Calculated properties

Crystal, Space group, Theory, Compression modulus [GPa], expt.
Sr2SiS4, P2_1/m, r2SCAN meta-GGA, 38, -
V-Ni-Ru compound V5Ni2Ru, P-4m2, r2SCAN meta-GGA, 228, -
CaAg2S2 (calcium silver sulfide), I4_1/amd, r2SCAN meta-GGA, 50, -
TiRuTe, F-43m, r2SCAN meta-GGA, 158, -
K2SrCd2S4 (potassium strontium cadmium sulfide), C2/m, GGA-PBEsol, 26, -
Fe2SiO4 (iron orthosilicate), R-3, r2SCAN+U, 200, "Fe2SiO4 (Fd-3m): bulk modulus = 193 GPa (polycrystal, 96.5% dense, ultrasonic)"
CaCoTeO6, C2, r2SCAN+U, 118, -
LaCoRhSi2 (lanthanum cobalt rhodium silicide), I-4m2, r2SCAN meta-GGA, 117, -